DFT results

Cd₃MgS₄ [P4̄3m, no. 215], (001)-plane biaxial strain: -1.6%
functional: PET-OMat-S (machine-learned potential)
mean atomic volume: 25.1 Å³/atom

V3RhPt4 [Amm2]
functional: PBEsol
mean atomic volume: 13.9 Å³/atom

Ba₃Ga₂O₈Zr [P3̄m1, no. 164]
functional: r2SCAN
mean atomic volume: 15.7 Å³/atom

HfMoTiZn [P4mm, no. 99]
functional: PET-OMat-S (machine-learned potential)
mean atomic volume: 17.2 Å³/atom

CoSn₃Y₃ [C2/m, no. 12]
functional: r2SCAN
mean atomic volume: 24.8 Å³/atom

Ag₂AlBSe₄ [I4̄, no. 82]
functional: PBEsol
mean atomic volume: 21.3 Å³/atom

AlGaNP [R3m, no. 160]
functional: LDA
mean atomic volume: 15.2 Å³/atom

AgCl₂F₂Rb₂ [I4/mmm, no. 139]
functional: r2SCAN
mean atomic volume: 23.4 Å³/atom

NaSrSb [P63/mmc], +0.5% uniaxial strain along [1-100]
functional: HSE06
mean atomic volume: 31.9 Å³/atom

Y8Sn3Te4S [R-3m]
functional: r2SCAN+rVV10
mean atomic volume: 28.6 Å³/atom

InMg₂Ni₃ [R3̄m, no. 166]
functional: r2SCAN
mean atomic volume: 15.0 Å³/atom

BiCuK₃MgO₆ [C2, no. 5]
functional: r2SCAN
mean atomic volume: 13.6 Å³/atom

Al₂Ca₂O₆Sr [R3̄m, no. 166]
functional: r2SCAN+rVV10
mean atomic volume: 13.9 Å³/atom

Gd2Si2O7 [P-1]
functional: r2SCAN
mean atomic volume: 12.3 Å³/atom
experiment: volume = 12.29 Å³/atom (diffraction)

Ag₂In₂SSe₃ [Pm, no. 6]
functional: HSE06
mean atomic volume: 27.8 Å³/atom

LaAsO3 [R3m]
functional: PBEsol
mean atomic volume: 19.9 Å³/atom